We ran r²SCAN on Ti₄SnP₂S (P6̄m2) and found that its electrons per atom (filled shells, Ti 3d) is 3.0, its band centre from the Fermi level (filled shells, Ti 3d) is -2.54 eV, its electrons per atom (filled shells, Sn 5s) is 1.5, its band centre from the Fermi level (filled shells, Sn 5s) is -7.62 eV, its electrons per atom (filled shells, Sn 5p) is 2.9 and its band centre from the Fermi level (filled shells, Sn 5p) is -2.78 eV. When AmTa4O11 (P6322) is calculated with r²SCAN, the mean Bader basin volume (Am) is 20.3 Å³, the mean Bader basin volume (Ta) is 9.1 Å³ and the mean Bader basin volume (O) is 13.4 Å³. We ran r²SCAN on Zr2Co5AlB2 (P4/mbm) and found that its magnetisation is 0.16 T and its spin polarisation at Fermi level is 65 %. We ran r²SCAN on the 193Ir Mössbauer parameters of YMnIr (Imma) and found that its isomer shift against Ir metal (Ir) is 1.15 mm/s. When CsRb(SH)2 (Pm) is calculated with HSE, the computed least direct gap is 4.24 eV and the computed band gap with spin-orbit coupling is 4.22 eV. We ran r²SCAN on Pt₄GaGe (P4/mmm) and found that its mean Bader charge (Pt) is -0.45 e, its mean Bader charge (Ga) is 0.94 e and its mean Bader charge (Ge) is 0.88 e. We ran r²SCAN+rVV10 on CsGaS₂-mC16 and found that its vibrational free energy (50 K) is 31 meV/atom, its vibrational free energy (100 K) is 24 meV/atom, its vibrational free energy (200 K) is 0.0 meV/atom, its vibrational free energy (298 K) is -34 meV/atom, its vibrational free energy (600 K) is -183 meV/atom and its vibrational free energy (1000 K) is -438 meV/atom. We ran PBEsol+SOC on UCuGa (P6₃/mmc) and found that its net moment is 0.73 μB/atom. When MgZrPd₂ (P4/mmm) is calculated with PET-MAD-S 1.6 (machine-learned potential) (remark: without LO-TO splitting), the top optical phonon is 270 cm-1. When Y₄GaSn (C2/c) is calculated with r²SCAN, the nearest neighbours (Y–Ga) is 3.00 Å and the nearest neighbours (Y–Sn) is 3.20 Å. When As incorporated on the Sb sublattice (site 1 of 3) in Ga₇P₄Sb₃ (Cm) (1 in every 9 substituted) is calculated with GGA-PBEsol, the substitution energy is -0.65 eV. We ran r²SCAN on SrNi12B6 (R-3m) and found that its mean interband ε2 from 800 to 2500 nm is 42. We ran r²SCAN on MgZr6Sn (P-6m2) and found that its volume is 22.4 Å³/atom. When MnGaF₅ (Immm) is calculated with HSE, the sizes of the largest moments within atomic spheres (Mn) is 4.17 μB. We ran r²SCAN+rVV10 on C₂₂H₃₂N₂O₁₁ (P1) and found that its mean Bader charge (C) is 0.36 e, its mean Bader charge (H) is 0.25 e, its mean Bader charge (O) is -1.25 e and its mean Bader charge (N) is -1.15 e. When FeC₆Ge₂N₆ (P3̄) is calculated with PBEsol+DMFT, the largest lasting moment of a d shell in the paramagnet is 0.000 μB and the largest instantaneous moment of a d shell is 1.434 μB. We ran r²SCAN on MgInAlTe4 (I-4) (remark: without LO-TO splitting) and found that its top optical phonon is 319 cm-1. We ran r²SCAN+rVV10 with HSE06 band edges on the hexagonal Al₅C₃N(0001)/rhombohedral GeSb₂Te₄(0001) interface and found that its valence offset (film less substrate) is -0.334 eV and its conduction offset (film less substrate) is 1.74 eV. We ran r²SCAN + SOC on hole carriers in monoclinic Sc₂O₃ and found that its Seebeck coefficient at 900 K (doping 1e+18 per cm³) is 806 μV/K, its Seebeck coefficient at 900 K (doping 1e+19 per cm³) is 608 μV/K, its Seebeck coefficient at 900 K (doping 1e+20 per cm³) is 411 μV/K and its Seebeck coefficient at 900 K (doping 1e+21 per cm³) is 227 μV/K. We ran r²SCAN on SnGeSiO₆ (P312) (-4.5% equibiaxial strain in (0001)) and found that its computed band gap is 3.78 eV. When the (311) surface of Nb₅Mo (C2/m) is calculated with r²SCAN, the surface energy is 2.35 J/m2. We ran r²SCAN+U on Cu₃ZnF₇ (R3m) and found that its electrons per atom (filled shells, Cu 3d) is 9.4, its band centre from the Fermi level (filled shells, Cu 3d) is -3.65 eV, its electrons per atom (filled shells, Zn 3d) is 9.9, its band centre from the Fermi level (filled shells, Zn 3d) is -6.21 eV, its electrons per atom (filled shells, F 2p) is 5.7 and its band centre from the Fermi level (filled shells, F 2p) is -5.70 eV. When a neutral Hf vacancy defect in HfTiO₄ (P1) (lattice site 1a (0 0 0), μ_Hf at the Hf-rich limit) is calculated with r²SCAN, the change of net moment is 0.0 μB. When orthorhombic SmCrO₃ is calculated with r²SCAN+U, the energy of formation is -3.20 eV/atom. We ran LAK on SrSc₂HfO₆ (R3̄) (remark: doubtful) and found that its hole mass (harmonic mean over directions) is 2.933 m_e. We ran r²SCAN on Hf₃NiAu₂Zn₃ (P6̄2m) and found that its mean interband ε2 from 800 to 2500 nm is 32. We ran r²SCAN on the (010) surface of Tb₃Ru₂Ge₃ (Cmcm) (terminated by 2 Tb, with 2 Ge beneath) and found that its tensile surface stress averaged over directions is 0.8 N/m. When AgPbBiBr6 (P-31c) is calculated with r²SCAN+rVV10, the volume is 32.8 Å³/atom. We ran r²SCAN+U on K6PuO6 (R-3) and found that its net moment is 0.15 μB/atom. Experiment gives Si0.75Ge0.25 (diamond-type random alloy, Fd-3m) a highest zone-centre phonon of 502 cm⁻¹ (film, 300 K, Raman scattering). We ran PET-MAD-S 1.6 (machine-learned potential) on Si₃Ge (C2/m) (remark: without LO-TO splitting) and found that its top optical phonon is 494 cm-1. We ran r²SCAN on CoZn2 (Cmcm) and found that its shear modulus is 53.1 GPa, its Young's modulus is 141 GPa, its Poisson ratio is 0.33, its density is 8.47 g/cm³, its hydrostatic bulk modulus is 134 GPa and its universal anisotropy index is 1.8. When Ni₂ScGeO₆ (P1) is calculated with r²SCAN+U shifted to the HSE06 gap, the computed onset above band gap is 0.03 eV, the onset of direct absorption at 10 per μm is 2.24 eV, the direct absorption at 589 nm is 0.00 per μm and the efficiency of an ideal solar cell 0.5 μm thick by direct absorption is 18.3 %.